Simulation summary

We ran HSE06 on Pt2SnGeSe2 in P21 (-3% biaxial strain in the (001) plane) and found that its atomic volume is 19 A^3/atom.

When Sr3LaMn4O12 in Pmm2 is calculated with r2SCAN+U, the average Bader charge of Sr is 1.62 e, the average Bader charge of La is 2.17 e, the average Bader charge of Mn is 1.96 e and the average Bader charge of O is -1.24 e.

When Bi₄HgZnRb₄Cs₄ in #12 is calculated with HSE06, the minimum first-shell distance around Cs is 3.872 angstrom and the d_max from Cs to its first coordination shell is 4.549 angstrom.

We ran r²SCAN on a Te atom occupying a P lattice site (site 1 of 2) in BaGe₇P₁₂ in #148 (1 of 24 replaced) and found that its unit cell dimension a is 12.85 angstrom, its c lattice constant is 9.355 angstrom, its mean dopant-site bond length (CN = 3) is 2.697 angstrom and its per-atom volume change ΔV/V0 is 1.662 %.

When Ca2Sn in Pnma is calculated with r2SCAN with spin–orbit coupling (remark: The undoped crystal's own electrons and holes change the coefficient by 10 μV/K or more up to 10¹⁹ per cm³ at 600 K and up to 10²⁰ at 900 K, and the second set's often at heavier doping and lower temperature too. Those values, of which some even have their sign reversed, hang on the gap, and on giving electrons and holes the same relaxation time. r2SCAN usually makes a gap too narrow. HSE06 gives these bands a gap of 0.37 eV), the c-axis electrical conductivity per relaxation time σ/τ of the undoped material at 300 K is 0.0022 ×10¹⁸ per Ω m s, the c-axis electrical conductivity per relaxation time σ/τ of the undoped material at 600 K is 0.16 ×10¹⁸ per Ω m s and the c-axis electrical conductivity per relaxation time σ/τ of the undoped material at 900 K is 0.84 ×10¹⁸ per Ω m s.

When AlInHf₆ in #123 is calculated with r²SCAN, the abs(CQ) for Al is 0.906 MHz and the highest pure quadrupole resonance frequency of aluminum is 0.272 MHz.

When GaCaLiN₂(102) in #14 (terminated by LiGa over N) is calculated with r²SCAN, the surface energy is 0.9 J m-2.

We ran HSE06 on a Pt interstitial defect in amorphous O₀.₆₆₆₇Hf₀.₃₃₃₃ (site average) (remark: this method missed its lab check; a learned potential made the glass) and found that its Et − EV, vertical transition +1 → +2 is 0.84 eV, its unrelaxed charge transition level, energy below E_CBM, +1 → +2 in the +1 geometry is 4.78 eV, its Et − EV, vertical transition +1 → 0 is 3.83 eV, its unrelaxed charge transition level, energy below E_CBM, +1 → 0 in the +1 geometry is 1.79 eV, its Et − EV, vertical transition 0 → +1 is 0.94 eV and its unrelaxed charge transition level, energy below E_CBM, 0 → +1 in the 0 geometry is 4.68 eV.

We ran r2SCAN+U+rVV10 on MnAs₂F₁₂ in #2 and found that its stiffness coefficient c11 is 40.9 GPa, its stiffness coefficient c12 is 13.0 GPa, its stiffness coefficient c13 is 14.3 GPa, its stiffness coefficient c22 is 59.3 GPa, its stiffness coefficient c23 is 19.0 GPa and its stiffness coefficient c33 is 38.0 GPa.

We ran r²SCAN on Sc₆PTe₃Se₂ in #12 and found that its unscreened Drude plasma energy is 2.15 eV, its minimum Drude plasma frequency over polarization directions is 1.38 eV, its ħω of the lowest plasmon is 17.36 eV, its solar absorptance αs (opaque) is 59 %, its visible transmittance T_vis at a film thickness of 10 nm is 57 % and its spectral width of the hyperbolic regime is 0.00 eV.

When CuYSb₂ in #129 is calculated with r2SCAN+rVV10, the modulus of rigidity is 31 GPa and the modulus of elasticity is 82 GPa.

When Zn₂La in #74 is calculated with r²SCAN, the per-atom electron population of the occupied La(5d) states is 2.9, the centre of gravity of the occupied La 5d states with respect to the Fermi energy is -1.76 eV, the per-atom electron population of the occupied La(4f) states is 0.2, the centre of gravity of the occupied La 4f states with respect to the Fermi energy is -1.11 eV, the per-atom electron population of the occupied Zn(3d) states is 9.9 and the centre of gravity of the occupied Zn 3d states with respect to the Fermi energy is -7.20 eV.

When Y3NCl6 in P-1 is calculated with r²SCAN, the ΔE(VB1–VB2) is 0.00 eV.

We ran RS-DDH on GaAlCs₂C₄O₁₂ in #2 (uniaxial strain ε = -2% along [100]) and found that its onset of the high-absorption region (α ≥ 10/μm) is 8.904 eV, its reflectance R at λ = 589 nm is 4.712 %, its refractive index n (λ = 589 nm) is 1.554, its k (589 nm) is 0.000, its refractive index n (λ = 193 nm) is 1.659 and its k (193 nm) is 0.000.

When Pd₃LiH₄ in #221 is calculated with r²SCAN, the modulus of rigidity is 47 GPa and the modulus of elasticity is 127 GPa.

When SnCu₃Ba₄O₉ in #223 (T = 300 K) is calculated with r²SCAN, the percentage ratio of third-order to harmonic forces under classical thermal sampling is 18, the % of heat-carrying phonon scattering from 4ph processes is 5 and the percentage of lattice thermal conductivity from wave-like tunnelling is 14.

When AlHf₂C in #166 is calculated with HSE06, the lowest q = 0 optical phonon frequency ν_opt (minus sign if imaginary) is 133.0 cm⁻¹.

When AlGa₇P₈ in #216 (T = 600 K) is calculated with r²SCAN, the percentage ratio of third-order to harmonic forces under classical thermal sampling is 22 and the % of heat-carrying phonon scattering from 4ph processes is 18.

When Zr₃N₂ in #166 is calculated with r²SCAN, the CIELAB lightness L* is 78, the CIE a* is 2, the CIELAB b* is 6 and the chroma (C*ab) is 7.

When a W(110) contact to GaSe monolayer is calculated with r2SCAN+rVV10 with HSE06 band edges (remark: the sheet didn't stay whole; this method failed a lab check: a barrier's change between two contacts, against spectra), the n-SBH is 1.325 eV and the p-SBH is 1.663 eV.

When Pnma GdGaO₃(100) on top of Cmcm NaAlF₄(010) is calculated with r2SCAN+rVV10 with HSE06 band edges (remark: 4f levels left out), the VBO (GdGaO₃ relative to NaAlF₄) is 2.72 eV and the CBO (GdGaO₃ relative to NaAlF₄) is -0.754 eV.

We ran LDA on a Bi atom occupying a Se lattice site (site 3 of 4) in HgCd₅Se₆ in #146 (1 of 12 replaced) (remark: doubtful: it includes the strain energy of another functional's geometry) and found that its substitutional energy is 2.4 eV.

When MnCaGe in #129 is calculated with r²SCAN, the atomic volume is 21 A^3/atom. In the lab, it shows a volume of 21.68 Å³/atom (diffraction).

When Ag on Zn's site next to a vacancy of S in zinc-blende ZnS in F-43m is calculated with HSE06, the total magnetic moment in charge state +1 is 0 μ_B and the total magnetic moment in charge state -1 is 0 μ_B.

We ran r²SCAN on baddeleyite-type ScOF and found that its atomic volume is 11 A^3/atom. Measurements on it find a volume of 11.46 Å³/atom (diffraction).

When NaP in #19 is calculated with r²SCAN, the optical dielectric constant is 7.00, the ε_ion is 5.81, the n is 2.65, the Δn is 0.566, the sub-gap reflectivity R is 0.204 and the αel is 6.77 Å³ per formula unit.

When Rb₂SbBrCl₆ in #2 is calculated with r2SCAN+rVV10, the EFG tensor eigenvalue Vzz for Sb is 6.25 ×10²¹ V/m², the Sb-site field-gradient asymmetry parameter is 0.14, the abs(CQ) for Sb is 82.0 MHz, the highest pure quadrupole resonance frequency of antimony is 24.5 MHz, the EFG tensor eigenvalue Vzz for Br is 7.07 ×10²¹ V/m² and the Br-site field-gradient asymmetry parameter is 0.50.

We ran r2SCAN+U on Co₃Hg₂CeF₁₂ in #12 and found that its hole effective mass along b is 3.0 m0 and its hole effective mass along [100] is 10 m0.

We ran r²SCAN on VMo5Al2 in P-4m2 and found that its reflectivity (450 nm) is 58 %, its reflectivity (550 nm) is 59 %, its reflectivity (633 nm) is 59 % and its reflectivity (650 nm) is 59 %.

When Ba₂STe in #123 is calculated with HSE06, the calculated band gap is 2.5 eV.

We ran r2SCAN with spin–orbit coupling on CaBaTe₂ in #166 and found that its intrinsic Seebeck coefficient at 900 K with DOS scattering is -98 uV/K.

We ran r²SCAN on Na3Mn2SbS6 in C2/m and found that its electron density-of-states effective mass is 2.2 m0, its effective density of states at the conduction band edge at 300 K is 8.4e+19 cm⁻³, its splitting between the lowest CB and the next like-spin CB is 2.22 eV, its hole effective mass mp* is 1.7 m0, its hole DOS effective mass is 1.9 m0 and its Nv at 300 K is 6.5e+19 cm⁻³.